rock-salt NbC (space group Fm-3m) by r2SCAN with the coupling to phonons -> r2SCAN Sommerfeld coefficient 3.30 mJ/(mol K²); vs expt.: Sommerfeld coefficient = 3 mJ/(mol K²) (from the normal state's heat capacity, on a pressed powder)
Lu$_{2}$BiO$_{2}$ (lutetium bismuth oxide) (space group I4/mmm) by DFT-r2SCAN -> energy above the convex hull 0.0 meV per atom, E$_{coh}$ 6.19 eV per atom, DOS at E$_{F}$ 0.11 per eV per atom, γ$_{bare}$ 1.25 mJ/(mol K²), calculated density 10.33 g/cm3, E$_{form}$ (SOC) -2.859 eV per atom
Y$_{2}$ZrRh$_{2}$ intermetallic (space group Immm) by DFT-r2SCAN -> energy above the convex hull 37 meV per atom, E$_{coh}$ 5.68 eV per atom, DOS at E$_{F}$ 0.87 per eV per atom, γ$_{bare}$ 10.25 mJ/(mol K²), calculated density 7.12 g/cm3
MoRhPt$_{2}$ intermetallic (space group Pmm2) by DFT-r2SCAN -> energy above the convex hull 59 meV per atom, E$_{coh}$ 5.86 eV per atom, DOS at E$_{F}$ 0.70 per eV per atom, γ$_{bare}$ 6.60 mJ/(mol K²), calculated density 16.49 g/cm3, E$_{form}$ (SOC) -0.247 eV per atom
BaAu4In6 (space group P-6m2) by DFT-r2SCAN -> energy above the convex hull 20 meV per atom, E$_{coh}$ 3.20 eV per atom, DOS at E$_{F}$ 0.34 per eV per atom, γ$_{bare}$ 8.8 mJ/(mol K²), calculated density 10.36 g/cm3, E$_{form}$ (SOC) -0.469 eV per atom
PdCo$_{3}$B$_{2}$ (palladium cobalt boride) (space group Fmm2) by PBEsol+DMFT -> electronic specific heat coefficient C$_{el}$/T 36.000 mJ/(mol K²)
Pb$_{3}$GeO$_{5}$ (space group P2$_{1}$) by r2SCAN, quasi-harmonic to first order, at constant pressure, with the electrons' part, if any -> heat capacity at constant pressure at 300 K (r2SCAN) 188.1 J/(mol K)
MgZnSe$_{2}$ (magnesium zinc selenide) (space group Pnma) by r2SCAN+rVV10 -> C$_{V}$,m at 50 K 34.0 J/(mol K), C$_{V}$,m at 100 K 63.2 J/(mol K), C$_{V}$,m at 200 K 86.4 J/(mol K), C$_{V}$,m at 298 K 93.2 J/(mol K), C$_{V}$,m at 600 K 98.0 J/(mol K), C$_{V}$,m at 1000 K 99.2 J/(mol K)